DFT results

RbAgCdTe2 [I-4m2]
functional: r2SCAN+rVV10
volume: 31.6 Å³/atom

La2CoScO6 [Fm-3m]
functional: r2SCAN+U
shear modulus: 108 GPa
Young's modulus: 274 GPa
Poisson ratio: 0.27
density: 6.68 g/cm³
hydrostatic bulk modulus: 197 GPa
universal anisotropy index: 0.41

monoclinic Li2ZrO3 [C2/c]
functional: HSE06
computed band gap: 5.52 eV
experiment: smallest direct gap = 5.5 eV (powder, UV-vis diffuse reflectance)

Ti2Ir9Zn [P4/mmm]
functional: r2SCAN
states at the Fermi level: 0.97 per eV per atom

SrMnRhO6 [P312], at a temperature of 300 K
functional: r2SCAN
median free path (heat carriers): 17 nm
median speed (heat carriers): 2.7 km/s
median lifetime (heat carriers): 6.6 ps

SrZrO3 [Pnma]
functional: optB88-vdW
computed smallest direct gap: 3.830 eV

NpPd2Sb [Cmcm]
functional: r2SCAN+rVV10
computed band gap: 0.00 eV

ScAu6Si2 [P4/mmm]
functional: r2SCAN
shear modulus: 20.3 GPa
Young's modulus: 58.1 GPa
Poisson ratio: 0.43
density: 13.5 g/cm³
hydrostatic bulk modulus: 134 GPa
universal anisotropy index: 0.45

Ba2SrY2Cu2PtO10 [C2/m]
functional: r2SCAN+U+rVV10
bulk modulus: 121 GPa

BaSrCu2Se2F2 [P4mm], V on Cu's site
functional: r2SCAN with HSE06 band edges
emission width at 300 K (hole capture at charge 0): 0.35 eV

AgCuPdF6 [P42nm]
functional: r2SCAN+U
field gradient Vzz (Ag): 10.5 ×10²¹ V/m²
field gradient's asymmetry (Ag): 0.27
field gradient Vzz (Cu): 25.2 ×10²¹ V/m²
field gradient's asymmetry (Cu): 0.16
quadrupole coupling size (Cu): 134 MHz
highest NQR line (Cu): 67.4 MHz

YAsP4 [P21/m]
functional: Boltzmann equation in r2SCAN
share of the lattice thermal conductivity that is tunnelling between modes at 300 K by the Boltzmann equation in r2SCAN: 1.03 %
ratio of the best direction's lattice thermal conductivity to the worst's at 300 K by the Boltzmann equation in r2SCAN: 1.52
lattice thermal conductivity in its worst direction at 300 K by the Boltzmann equation in r2SCAN: 6.07 W/(m K)
mean width of the phonons, as a share of their frequency, in r2SCAN at 300 K: 0.8 %
mean lattice thermal conductivity in r2SCAN at 300 K: 8.09 W/(m K)

Heusler ScCo2Sn
functional: LDA
lowest optical phonon at the zone centre (negative if imaginary): 188.8 cm⁻¹

Sr4HgI8 [Cm]
functional: r2SCAN+rVV10
mean Bader charge (Sr): 1.55 e
mean Bader charge (Hg): -0.01 e
mean Bader charge (I): -0.77 e

Nb2CuSi2 [Immm]
functional: r2SCAN with the coupling to phonons
Sommerfeld coefficient γ in r2SCAN, with any correction for spin-orbit coupling: 6.67 mJ/(mol K²)

Fe2Pd3Ag [P4/mmm]
functional: r2SCAN
mean Bader basin volume (Fe): 11.0 Å³
mean Bader basin volume (Pd): 16.4 Å³
mean Bader basin volume (Ag): 15.8 Å³